Calculated properties

r2SCAN meta-GGA gives zirconium chromium germanide (ZrCrGe) (Pnma) a shear modulus of 77 GPa and a Young's modulus of 190 GPa.

vdW-DF-cx predicts that ilmenite CdTiO3 (R-3) has a calculated least direct gap of 3.14 eV. Experiment gives CdTiO3 (R-3) a band gap of 3.98 eV (film, 125.07 nm, UV-Vis transmission).

r²SCAN+rVV10 predicts that nickel rhenium oxide (NiRe2O8) (P-3m1) has a volume of 15 Å³/atom.

DFT-LDA gives TiWMoAl5 (P4/mmm) (remark: doubtful: it includes the strain energy of another functional's geometry) a formation energy of -0.2 eV/atom.

r2SCAN meta-GGA gives intermetallic Mg2Pt3Al (P4/mmm) a shear modulus of 65.3 GPa and a Young's modulus of 171 GPa.

DFT (PBEsol) gives L21 Co2FeSi a lattice constant a of 5.548 Å. When Co2FeSi (Fm-3m) is measured, a = 5.64 Å (bulk).

DFT (PBEsol) gives Ca2ZnN2 (I4/mmm) (-0.8% biaxial strain in the (001) plane) a strain normal to the (001) plane of 0.304 %.

r2SCAN meta-GGA gives RbMnCrSe2 (Cccm) a largest atomic moment of 4.02 μB and a magnetisation of 0.00 T.